DFT results

Calculations on SbB3P3As in Cm, monoclinic with DFT-PBEsol yield a volume of 16 Å³/atom.
With DFT (r2SCAN), we obtain for RhPdPtCu in P4mm, tetragonal a principal component of the electric field gradient at the copper site of -0.05 ×10²¹ V/m².
Calculations on Li2CoCl4 in P2/m, monoclinic with r2SCAN+U yield an average frequency weighted by the Li partial VDOS of 235 cm⁻¹, an average frequency weighted by the Co partial VDOS of 157 cm⁻¹ and an average frequency weighted by the Cl partial VDOS of 169 cm⁻¹.
Calculations on Hf4Nb2Al3C3 in C2/c with DFT (r2SCAN) yield a ΔHf of -0.7 eV per atom.
With DFT (r2SCAN), we obtain for the (010) surface plane of La2NiRhZn4 in Amm2, orthorhombic (La2NiRhZn4 termination above La2NiRhZn4) a tensile surface stress τ averaged over in-plane directions of 1.2 N/m.
Calculations on the (001) surface plane of AgZn2GaO4 in I-42m, tetragonal (a half layer of Zn termination above 2 O) with DFT (r2SCAN) yield a tensile surface stress τ averaged over in-plane directions of -1.3 N/m.
Calculations on NaMgBr3 in P-6c2, hexagonal with r2SCAN+rVV10 yield a minimum Mg–Br interatomic distance of 2.68 angstrom and a minimum Na–Br interatomic distance of 2.92 angstrom.
With r2SCAN+rVV10, we obtain for CaSn2Se4 in Cmcm an absorptive part of the interband relative permittivity at 0.5 eV of 22, an absorptive part of the interband relative permittivity at 0.75 eV of 12, an absorptive part of the interband relative permittivity at 1 eV of 8.6, an absorptive part of the interband relative permittivity at 1.25 eV of 3.6, an absorptive part of the interband relative permittivity at 1.5 eV of 2.6 and an absorptive part of the interband relative permittivity at 2 eV of 5.0.
Calculations on PtCr2O6 in Pnnm, orthorhombic (calculated at 600 K) with r2SCAN+U yield a κL ∥ a (within one 100 nm grain) of 4.6 W/(m K), a phonon thermal conductivity in the b direction inside one 100 nm grain of 10 W/(m K) and a κL ∥ c (within one 100 nm grain) of 7.7 W/(m K).
Calculations on NaPdF6 in R-3, rhombohedral with DFT (r2SCAN) yield an on-site magnetic moment m_Pd of 0.36 μB and an on-site magnetic moment m_F of 0.09 μB.
With DFT (r2SCAN), we obtain for BaRhIrP2 in I-4m2, tetragonal a bulk modulus K of 104 GPa.
Calculations on Te in place of Ge or Si at the interface of NiSi0.5Ge0.5(10-1) on Si0.5Ge0.5(111) (1.88×10¹⁴ per cm²) with hybrid DFT (HSE06) (remark: an idealized interface; the same calculation in r2SCAN failed its lab check) yield a bulk-to-interface segregation energy ΔE_seg (Si0.5Ge0.5 bulk reference) of -2.46 eV, a bulk-to-interface segregation energy ΔE_seg (NiSi0.5Ge0.5 bulk reference) of -1.41 eV, a ΔE for solute transfer (bulk Si0.5Ge0.5 → bulk NiSi0.5Ge0.5) of -1.05 eV and a ΔΦBn (doped − undoped) of -0.06 eV.
Calculations on SiO2 in P1, triclinic with DFT-PBEsol yield a volume of 17 Å³/atom. When SiO2 (P1) is measured, the volume is 14.74 Å³/atom (diffraction).
With r2SCAN+rVV10, we obtain for the (0001) surface plane of Ba2Pt3Ge3 in P63/mcm, hexagonal a surface energy σ of 0.7 J/m^2.
Calculations on La2FeIr3 in R-3m with DFT (r2SCAN) yield a crystal density of 13.38 g/cm3, an energy above the lowest-energy combination of other phases of 19 meV atom⁻¹, a cohesive energy Ec of 6.29 eV per atom and a N(EF) of 0.66 per eV per atom.
Calculations on interstitial Ba in Ba2Y2O5 in C2/m with hybrid DFT (HSE06) yield a (2+/+) defect level above the top of the valence band of 3.75 eV and a (2+/+) defect level below the bottom of the conduction band of 0.60 eV.
Calculations on Mo3Cu2Al3 in P3m1, trigonal (cell parameters taken from Ta3Cu2Al3) with DFT (r2SCAN) yield an ab-plane electron-phonon resistivity at 300 K of 95.81 μΩ cm, a c-axis electron-phonon resistivity at 300 K of 272.9 μΩ cm, an electron-phonon coupling constant λ of 0.611 and a 300 K electron mean free path of 2.155 nm.
With DFT (r2SCAN), we obtain for TiVCu in P4/nmm, tetragonal a CIE L* of 80, a CIE a* of -1, a yellowness (b*) of 2 and a chroma C* of 2.
With DFT (r2SCAN), we obtain for Y7SbS5 in Cmcm, orthorhombic a volume of 23 Å³/atom.
Calculations on La4Os6O19 in I23, cubic with DFT (r2SCAN) yield a principal component of the electric field gradient at the lanthanum site of 8.39 ×10²¹ V/m², a La quadrupolar asymmetry parameter ηQ of 0.14, a magnitude of the La quadrupole coupling constant of 41.8 MHz and a maximum lanthanum nuclear quadrupole resonance (NQR) frequency of 8.94 MHz.
With PET-MAD-S 1.6 (machine-learned potential), we obtain for AlB4N5 in I-4, tetragonal (ε_biax = +1.5% in the (001) plane) a total energy per atom referenced to zero strain of 6.279 meV atom⁻¹ and an average in-plane stress (σxx + σyy)/2 (tensile > 0) of 9.796 GPa.
With DFT (r2SCAN), we obtain for K4PbO4 in P-1, triclinic a F_vib including zero-point energy at 50 K of 38 meV atom⁻¹, a F_vib including zero-point energy at 100 K of 34 meV atom⁻¹, a F_vib including zero-point energy at 200 K of 15 meV atom⁻¹, a F_vib including zero-point energy at 298 K of -13 meV atom⁻¹, a F_vib including zero-point energy at 600 K of -142 meV atom⁻¹ and a F_vib including zero-point energy at 1000 K of -372 meV atom⁻¹.
With PBEsol + spin-orbit coupling, we obtain for Sr2PdPt2 in Immm, orthorhombic an energy below which phonons contribute half of the electrical resistivity at 77 K of 10 meV.
With DFT (r2SCAN), we obtain for HfAu9 in C2/m, monoclinic a principal component of the electric field gradient at the hafnium site of 5.70 ×10²¹ V/m², a magnitude of the Hf quadrupole coupling constant of 465 MHz and a maximum hafnium nuclear quadrupole resonance (NQR) frequency of 96.4 MHz.
Calculations on LiCa4B3N6 in Im-3m with hybrid DFT (HSE06) yield a theoretical electronic band gap of 3.4 eV.
Calculations on La2Au4InSn3 in P-4m2, tetragonal with DFT (r2SCAN) yield a ratio of absorption cross-section to particle volume for a small sphere suspended in water at wavelengths of 400 to 700 nm of 15 μm²/μm³ and a ratio of absorption cross-section to particle volume for a small sphere suspended in water at wavelengths of 700 to 1350 nm of 6.3 μm²/μm³.
With DFT-PBEsol, we obtain for CaMg2Sb2 in P-3m1, trigonal (+3% biaxial strain parallel to (0001), zero out-of-plane strain) an electron effective mass of 0.29 m_0.
Calculations on Ti3V2P3 in P63/mcm, hexagonal with DFT (r2SCAN) yield a ΔHf of -1.1 eV per atom.
With DFT (r2SCAN), we obtain for MgAl2GeN4 in Pc, monoclinic a crystal density of 3.89 g/cm3 and a cohesive energy Ec of 5.16 eV per atom.
Calculations on Y2CoRhO6 in P21/c, monoclinic with r2SCAN+U yield a 44 component of the elastic stiffness tensor in Voigt notation of 106 GPa, a 55 component of the elastic stiffness tensor in Voigt notation of 67.6 GPa, a 66 component of the elastic stiffness tensor in Voigt notation of 133 GPa, a 15 component of the elastic stiffness tensor in Voigt notation of 9.5 GPa, a 25 component of the elastic stiffness tensor in Voigt notation of 9.1 GPa and a 35 component of the elastic stiffness tensor in Voigt notation of -23.3 GPa.
With DFT (r2SCAN), we obtain for half-Heusler TbPtSb (remark: 4f levels left out) a theoretical direct gap Eg^dir of 0.47 eV, a theoretical electronic band gap Eg with SOC included of 0.23 eV and a theoretical SOC-corrected minimum direct gap of 0.23 eV.
With DFT (r2SCAN), we obtain for La6GaAl2 in Immm, orthorhombic an absorptive part of the interband relative permittivity at 0.5 eV of 80, an absorptive part of the interband relative permittivity at 0.75 eV of 51, an absorptive part of the interband relative permittivity at 1 eV of 41, an absorptive part of the interband relative permittivity at 1.25 eV of 37, an absorptive part of the interband relative permittivity at 1.5 eV of 29 and an absorptive part of the interband relative permittivity at 2 eV of 22.